Simulation summary

* orthorhombic GeCl2 (Pnma, No. 62): HSE06 calculated band gap 3.85 eV
* monoclinic InAl2AsSb2 (Cm, No. 8): LDA calculated band gap 0.63 eV
* chalcopyrite ZnSiSb2: HSE06 calculated band gap 1.15 eV
* Ga3AlP4 (P-43m): HSE06@PBE calculated band gap 2.27 eV
* SrC2 (I4/mmm), on the lattice of CaC2: GGA-PBE calculated band gap 0.92 eV
* rock-salt CaS: GW (G0W0 from PBE) calculated band gap 4.10 eV [experiment: band gap = 4.41 eV]
* monoclinic MgCd3ZnTe5 (Cm, No. 8): GGA-PBEsol calculated band gap 1.00 eV
* cubic LiZnP (F-43m, No. 216), at p = 6 GPa: GW (G0W0 from PBE) calculated band gap 1.68 eV [experiment: LiZnP (F-43m) at ambient pressure: band gap = 2.04 eV (optical measurement at room temperature)]
* WRu2Al (Fm-3m), on the lattice of NbRu2Al: AM05 calculated band gap 0.00 eV
* tetragonal Ti2RuMo (P4/mmm, No. 123): GGA-PBE calculated band gap 0.00 eV
* zircon-type ZrSiO4(110) surface, 4.7 Å slab: HSE06@PBE calculated band gap 5.94 eV [experiment: bulk ZrSiO4 (body-centred tetragonal, I41/amd): band gap = 6.5 eV (approximate experimental value)]
* gamma-CuBr (F-43m, No. 216), (111) plane strained biaxially by -1%: GGA-PBEsol calculated band gap 0.43 eV [experiment: unstrained CuBr (cubic, F-43m): band gap = 2.94 eV (293 K)]
* LiCuHfS3 (Cmc21): r²SCAN calculated band gap 1.23 eV
* tetragonal LiAgBr2 (I-42d, No. 122): DD-RSH-CAM with spin-orbit coupling calculated band gap 5.47 eV
* trigonal MgCdS2 (P3m1, No. 156): GW (G0W0 from PBE) calculated band gap 3.18 eV
* trigonal AlIn2N3 (P-3m1, No. 164): LAK calculated band gap 1.79 eV